r2SCAN shifted to the HSE06 gap run on Cu₃PSe₄ (I4̄2m, no. 121) finished: RI (long-wavelength limit) = 3.44, high-frequency dielectric constant ε_∞ = 11.8, index of refraction n for 589 nm light = 3.20, birefringence Δn at long wavelengths = 0.078, Δn(589 nm) = 0.403, photon energy at which the direct absorption coefficient reaches 1 μm⁻¹ = 1.03 eV
PET-OMat-S+D3(BJ) (machine-learned potential) run on MgCd₆SeTe₆ (R3m, no. 160) finished: B_0 = 40 GPa
vdW-DF-C09 run on Ir5Co (P2/m) finished: electronic DOS in a window of about ±0.4 eV centered on the Fermi energy = 1.180 states/eV per atom
r2SCAN run on (0001) YPt₂B surface (P6₂22, no. 180), terminated by a half-occupied layer of B over YPt₂ finished: γ_avg = 1.83 J m⁻², mean direction-averaged surface stress (tensile positive) = 0.8 N/m
r2SCAN run on (112) Fe₂NiB surface (I4̄, no. 82) finished: specific surface energy = 2.52 J m⁻²
r2SCAN+rVV10 run on MnFeTe2 (P-4m2) finished: total magnetic moment per atom = 0.00 μB per atom
G0W0@r2SCAN run on SbSiTe3 (R-3) finished: bandgap calculated with G0W0 = 1.02 eV [observed: band gap 0.6 eV (powder, optical absorption edge)]
r2SCAN+rVV10 run on C₂S₂Cl₄ (P2₁/c, no. 14) finished: electron band mass = 4.10 m₀
r2SCAN run on C₁₁H₉NO₄ (P1̄, no. 2) finished: r²SCAN energy gap without spin-orbit interaction = 2.35 eV
r2SCAN+rVV10 run on Rb₂BeI₄ (P2₁/m, no. 11) finished: Be–I nearest-neighbor distance = 2.41 Å, Rb–I nearest-neighbor distance = 3.56 Å
r2SCAN+U run on Cr₂ZrTaO₈ (Cmmm, no. 65) finished: unscreened Drude ħω_p = 1.62 eV, minimum Drude plasma frequency over polarization directions = 1.50 eV, energy of the lowest plasmon mode = 0.80 eV, interband absorption edge = 0.54 eV, transparency window width above the plasmon energy = 0.00 eV, solar absorptivity of the opaque material = 84 %
r2SCAN run on Rh₆In₂Sn₃B₂ (P6̄2m, no. 189) finished: DOS at E_F = 0.29 per eV per atom
r2SCAN run on (110) filled skutterudite SrFe₄Sb₁₂ surface finished: specific surface energy = 0.77 J m⁻²
r2SCAN run on HfZrZn₄ (F4̄3m, no. 216) finished: magnetization = 0.26 T, spin polarisation at the Fermi level = 6 %
r2SCAN run on Sr₂Cu₅Al₅ (Amm2, no. 38) finished: interband imaginary permittivity ε″ at 0.5 eV = 90, interband imaginary permittivity ε″ at 0.75 eV = 44, interband imaginary permittivity ε″ at 1 eV = 26, interband imaginary permittivity ε″ at 1.25 eV = 24, interband imaginary permittivity ε″ at 1.5 eV = 25, interband imaginary permittivity ε″ at 2 eV = 26
r2SCAN+rVV10 with HSE06 band edges run on RbCdCl3 (Pnma), interstitial Cl finished: FWHM at 300 K of the luminescence from electron capture by a centre of charge 0 = 0.62 eV
r2SCAN run on La₅Mg₄Zn (P4/mmm, no. 123) finished: mean Bader effective charge Q_B of La = 0.74 e, mean Bader effective charge Q_B of Mg = -0.59 e, mean Bader effective charge Q_B of Zn = -1.33 e
r2SCAN run on ZrIr4Ga3 (P4/mmm) finished: N(E_F) including spin-orbit coupling = 0.31 per eV per atom
r2SCAN run on Cr4Al3 (I4/mmm) finished: 11 component of the elastic stiffness tensor in Voigt notation = 226 GPa, 12 component of the elastic stiffness tensor in Voigt notation = 53.8 GPa, 13 component of the elastic stiffness tensor in Voigt notation = 61.8 GPa, 33 component of the elastic stiffness tensor in Voigt notation = 170 GPa, 44 component of the elastic stiffness tensor in Voigt notation = 138 GPa, 66 component of the elastic stiffness tensor in Voigt notation = 132 GPa
r2SCAN run on Ti₂Mo₆CN₃ (C2, no. 5), neutral N vacancy (next to 6 Mo), 36-atom simulation cell finished: electronic DOS in a window of about ±0.4 eV centered on the Fermi energy = 0.487 states/eV per atom
r2SCAN run on V12RhSi3 (Pmmm) finished: optical dielectric constant (real part, 633 nm) = -5.7, imaginary relative permittivity (2nk) at 633 nm = 32
LDA run on Ga₂S₃ (Imm2, no. 44), +1% isotropic strain within the (001) plane finished: strain energy = 0.818 meV per atom, ⟨σ_∥⟩ (tension positive) = 0.792 GPa
DD-RSH-CAM run on AgMg₂InSe₄ (I4̄2m, no. 121), Se vacancy (remark: further charges may be stable) finished: (2+/0) charge transition level above the VBM = 1.51 eV, (2+/0) charge transition level below the CBM = 1.38 eV
rVV10 run on Sn₃SSe₅ (P3m1, no. 156), at 2 GPa finished: minimum optical phonon frequency ω_min at the Γ point (imaginary modes negative) = 25.97 cm^-1